Calculated properties

Compound & Symmetry & Case & Method & Result & observed \\
\hline
gurimite (barium orthovanadate) & - & - & r²SCAN & lattice constant a 5.790 Å; lattice constant c 21.34 Å; density 5.160 g/cm³; mean distance to the nearest neighbour 1.929 Å; shortest distance from O to its first shell of neighbours 1.698 Å; longest distance from O to its first shell of neighbours 1.715 Å & a = 5.773, c = 21.339 Å (diffraction), density = 5.14 g/cm³ (hexagonal, 298 K) \\
B20 RuGe & - & - & revPBE & lattice constant a 4.912 Å & a = 4.846 Å (FeSi type, x-ray diffraction) \\
krypton (Kr) & P6$_{3}$/mmc, No. 194 & - & HSE06+D3 & lattice constant a 4.291 Å; lattice constant c 6.993 Å; density 2.495 g/cm³; mean distance to the nearest neighbour 4.285 Å; shortest distance from Kr to its first shell of neighbours 4.285 Å; longest distance from Kr to its first shell of neighbours 4.291 Å & Kr (P63/mmc): a = 4 Å (film, 26 K); Kr (solid, Fm-3m): density = 3.09 g/cm³ (solid, cryogenic) \\
half-Heusler ErPdBi & - & - & SCAN & lattice constant a 6.588 Å & a = 6.595 Å (300 K, powder X-ray diffraction) \\
V$_{5}$Au$_{7}$ & C2/m, No. 12 & - & r²SCAN & lattice constant a 8.993 Å; lattice constant b 3.956 Å; lattice constant c 11.57 Å; density 13.87 g/cm³; mean distance to the nearest neighbour 2.787 Å; β of the conventional cell 108.1 ° & - \\
MgBeSe2 & I-42d & - & r²SCAN & lattice constant a 5.640 Å; lattice constant c 10.72 Å; density 3.725 g/cm³; mean distance to the nearest neighbour 2.336 Å & - \\
C$_{6}$N$_{6}$Se$_{3}$ & P2$_{1}$/m, No. 11 & - & rVV10 & lattice constant a 7.585 Å; lattice constant b 6.248 Å; lattice constant c 10.37 Å; density 2.710 g/cm³; mean distance to the nearest neighbour 1.406 Å; β of the conventional cell 101.4 ° & - \\
TiTa$_{3}$Mo$_{4}$ & P4/mmm, No. 123 & point defect Zr$_{\mathrm{Ta}}$ (site 2 of 3), 1 in 12 & r²SCAN & lattice constant a 4.537 Å; lattice constant c 6.422 Å; mean distance from the doped site to its 8 nearest neighbours 2.814 Å; change in volume per atom 0.671 % & - \\
Pd$_{3}$Se$_{2}$ & R32, No. 155 & at 10 GPa & r²SCAN & lattice constant a 6.305 Å; lattice constant c 7.588 Å; density 9.101 g/cm³; mean distance to the nearest neighbour 2.471 Å; shortest distance from Pd to its first shell of neighbours 2.471 Å; longest distance from Pd to its first shell of neighbours 2.713 Å & - \\
Ca$_{3}$Ga$_{4}$Si$_{2}$ & C2/m, No. 12 & -1% uniaxial strain along [100] & r²SCAN & lattice constant a 11.29 Å; lattice constant b 4.154 Å; lattice constant c 8.444 Å; density 3.852 g/cm³; mean distance to the nearest neighbour 2.652 Å; shortest distance from Ga to its first shell of neighbours 2.392 Å & - \\
Ta5Nb3 & P4/mmm & - & r²SCAN & lattice constant a 3.302 Å; lattice constant c 13.21 Å; density 13.63 g/cm³; mean distance to the nearest neighbour 2.855 Å & - \\
ZrSeHI & - & isolated sheet, two layers, turned 180°, Se over I & HSE06+D3 & lattice constant a 3.668 Å; height between the outermost atoms 11.51 Å; spacing of the two layers' centres 7.710 Å & - \\